DFT results

Calculations on SnGe$_{11}$ (space group R3) with GFN1-xTB (tight binding) yield a density of states within about 0.4 eV of the Fermi energy of 0.095 states/eV per atom.
Calculations on Mo$_3$ZrSe$_8$ (space group P-3m1) with DFT-HSE06 yield a density of states within about 0.4 eV of the Fermi energy of 0.376 states/eV per atom.
Calculations on a $\mathrm{Cr_{Pt}}$ center in fluorite-type PtSn$_2$ (1 in 8) with DFT-HSE06 yield a density of states within about 0.4 eV of the Fermi energy of 0.257 states/eV per atom, a total magnetization of the cell of 3.603 μ_B and a maximum site-projected spin moment of 3.703 μ_B.
With TPSS, we obtain for NbMoN$_2$ (space group P6$_3$/mmc) a density of states within about 0.4 eV of the Fermi energy of 0.285 states/eV per atom.
Calculations on a $\mathrm{Ru_{Si}}$ (q = 0) center (next to 3 Ru and 6 Ta) in TaRuSi (space group P2$_1$/m) (36-atom cell) with DFT-PBEsol yield a density of states within about 0.4 eV of the Fermi energy of 0.638 states/eV per atom.
Calculations on Heusler NbCo$_2$Al (space group Fm-3m) (spins parallel) with DFT-PBEsol yield a density of states within about 0.4 eV of the Fermi energy of 0.534 states/eV per atom, a spin polarization near the Fermi level of 12.01 % and a maximum site-projected spin moment of 0.989 μ_B. In experiments on NbCo2Al (Fm-3m), the ordered moment is 0.67 μB (for Co).
Calculations on TiRh4Zn2Al (space group P4/mmm) with r2SCAN+SOC yield a density of states within about 0.4 eV of the Fermi energy of 0.240 states/eV per atom.
With LAK, we obtain for ordered GaP$_{0.25}$Sb$_{0.75}$ (space group Cm) a density of states within about 0.4 eV of the Fermi energy of 0.036 states/eV per atom.
With r2SCAN-L, we obtain for MnB$_2$ (space group C2/m) a density of states within about 0.4 eV of the Fermi energy of 0.609 states/eV per atom.
Calculations on Fe3B (space group I-42m) (-1.2% biaxial strain in the (100) plane) with HISS yield a density of states within about 0.4 eV of the Fermi energy of 0.244 states/eV per atom, a spin polarization near the Fermi level of -27.65 % and a maximum site-projected spin moment of 2.971 μ_B.
Calculations on ordered Sr$_{0.25}$Ca$_{0.75}$Ag$_2$ (space group Cm) with DFT-r2SCAN yield a density of states within about 0.4 eV of the Fermi energy of 0.368 states/eV per atom, a highest Γ-point phonon frequency of the simulation cell of 180.2 cm-1 and an energy of mixing ΔE$_{mix}$ (reference states: CaAg$_2$ and SrAg$_2$, both in space group Imma) of 5.285 meV atom⁻¹.
With DFT-r2SCAN, we obtain for HfV$_2$AlIn$_3$ (space group Fmm2) a density of states within about 0.4 eV of the Fermi energy of 0.567 states/eV per atom, a highest Γ-point phonon frequency of the simulation cell of 326.8 cm-1 and an energy of mixing ΔE$_{mix}$ (reference states: HfV$_2$In$_4$ and HfV$_2$Al$_4$, both in space group I4/mmm) of 21.35 meV atom⁻¹.